Simulation summary

compound & symmetry & case & method & remark & result & experiment \\
\hline
GaAlN2 & R-3m & - & DFT (PBEsol) & - & a-axis lattice constant 2.925 angstrom; lattice constant c 14.33 angstrom; density 5.849 g/cc; mean NN distance 2.055 angstrom & - \\
RbAg$_3$Se$_2$ & #12 & - & r2SCAN meta-GGA & - & density 6.24 g/cc; energy above the convex hull of competing phases -15 meV atom⁻¹; cohesive energy E$_c$ 2.92 eV per atom & - \\
Cu$_2$CdHfTe$_4$ & #111 & - & the Wannier-Mott model (on r2SCAN's masses and permittivity) & - & E$_b$ (Wannier-Mott) 0.080 eV; Wannier exciton Bohr radius a$_X$ 12.2 angstrom & - \\
marshite (CuI) & - & - & r2SCAN+rVV10 & - & calculated band gap 1.67 eV & band gap 2.95 eV \\
beryllium-doped BP with a dopant concentration of 10^19.2 cm⁻³, annealed at 925 °C after growth at 1100 °C, an anion share of 0.5 and a hydrogen partial pressure of 10^−2 bar & - & - & VASP (PBEsol) & - & log10 of the hole concentration in cm⁻³ 19.20; acceptor transition level relative to the VBM 0.0710 eV; log10 dopant solubility [cm^-3] 19.55; dopant chemical potential relative to saturation -0.150 eV & - \\
Li & Im-3m & - & DFT (PBE) & - & incompressibility 14 GPa & bulk modulus 11.8 GPa (bcc) \\
Al2SnI2 & I-4m2 & - & r2SCAN+rVV10 & - & average volume per atom 35.0 Å³/atom & - \\
O3-NaCoO$_2$ & #166 & (0001) in-plane biaxial strain of +0.5% & r2SCAN meta-GGA & - & a-axis lattice constant 2.899 angstrom; lattice constant c 15.40 angstrom; density 5.065 g/cc; mean NN distance 2.031 angstrom; shortest O nearest-neighbour distance 1.940 angstrom; maximum first-shell O–neighbour separation r$_{max}$ 1.940 angstrom & unstrained NaCoO2 (O3-type layered, R-3m): a = 2.886, c = 15.587 Å (300 K, hexagonal setting, synchrotron powder XRD) \\
SrHgO$_2$ & #166 & - & PET-OMat-S (machine-learned potential) & - & lattice thermal conductivity (κ$_{xx}$ + κ$_{yy}$ + κ$_{zz}$)/3 at 300 K 8.421 W/m·K; 300 K lattice thermal conductivity (LTC) transverse to the c axis 6.653 W/m·K; lattice thermal conductivity κ$_L$ along c at 300 K 11.96 W/m·K; mean phonon thermal conductivity κ$_{ph}$ at 300 K, excluding phonon-isotope scattering 8.478 W/m·K & - \\
lithium cobaltate(110) surface & P4/mmm, No. 123 & 8.3-Å-thick slab & WC & doubtful: it includes the strain energy of another functional's geometry & surface formation energy 0.43 J/m^2 & - \\
ordered Rb$_{0.5}$Na$_{0.5}$Au & #140 & - & r2SCAN+rVV10 & - & magnetic moment per atom 0.00 μB per atom & - \\
SnZrSe$_4$ & #82 & - & DFT-LDA & doubtful & hole effective mass (harmonic mean over directions) 0.590 m0 & - \\
pyrite-type MnTe$_2$ & - & - & r2SCAN meta-GGA & - & largest atomic magnetic moment 4.40 μ_B; J$_s$ 0.00 T; lowest energy among non-FM spin configurations, referenced to FM -97 meV per magnetic atom & ordered moment 4.28 μB (for Mn, 4 K, neutron diffraction) \\
InSnSeBr & P4/nmm & - & optB86b-vdW & - & average volume per atom 30.9 Å³/atom & - \\
W$_2$NbC$_3$ & #187 & - & r2SCAN meta-GGA & - & ΔE$_f$ -0.24 eV per atom & - \\
BeCN$_2$ & #119 & - & HSE06 hybrid DFT & - & calculated E$_g$^dir 5.52 eV & - \\